monoclinic ZnPbMg2Te4 (Pm) was studied in GGA-PBEsol, where its calculated minimum direct energy gap equals 1.377 eV.
C20H12N4S4 (C2/c) (at 2 GPa) was studied in HSE06+D3(BJ), where its calculated minimum direct energy gap equals 1.802 eV.
tetragonal ScZn2LiSe4 (I-42m) (under 0.5 GPa) was studied in HSE, where its calculated minimum direct energy gap equals 3.265 eV.
In experiments on Mg3NSb (Pm-3m), the smallest direct gap is 1.3 eV (film, 295 K, optical absorption onset). cubic antiperovskite Mg3NSb (under 15 GPa) was studied in DD-r2SCANH, where its calculated minimum direct energy gap equals 1.561 eV.
Mg2SnSiN4 (I-4) (-4.5% biaxial strain in the (001) plane) was studied in evGW@r2SCAN, where its calculated minimum direct energy gap equals 4.450 eV.
tetragonal Cu2Sc2Sr3O5Te2 (I4/mmm) was studied in DD-PBE0, where its calculated minimum direct energy gap equals 2.978 eV.
hexagonal KRb2As (P6_3/mmc) was studied in r²SCAN, where its calculated minimum direct energy gap equals 0.437 eV.
Within HSE, Ag3SnF7 (Cm) is found to have a calculated minimum direct energy gap of 2.822 eV.
Within PBEsol+D3, tetragonal InCuGeS4 (I-4) is found to have a calculated minimum direct energy gap of 1.262 eV.
trigonal CdPb2I6 (P-31m) was studied in evGW0@r2SCAN, where its calculated minimum direct energy gap equals 3.847 eV.
Within r2SCAN+rVV10, hexagonal LuCaNaH6 (P-6) (under 2.5 GPa) is found to have a calculated minimum direct energy gap of 4.087 eV.
trigonal ZnBe2BaB2O6F2 (P-3) was studied in GGA-PBEsol, where its calculated minimum direct energy gap equals 5.407 eV.
Within HSE, monoclinic HfSn3O8 (C2/m) is found to have a calculated minimum direct energy gap of 3.771 eV.
Within B3LYP, BaPtO3 (Cmcm) (on the lattice of SrPtO3) is found to have a calculated minimum direct energy gap of 2.753 eV.
Within HSEsol, Ba2HgP2 (Cmc21) is found to have a calculated minimum direct energy gap of 0.900 eV.
Within GW (G0W0@HSE06), AlWN3 (Ama2) is found to have a calculated minimum direct energy gap of 3.397 eV.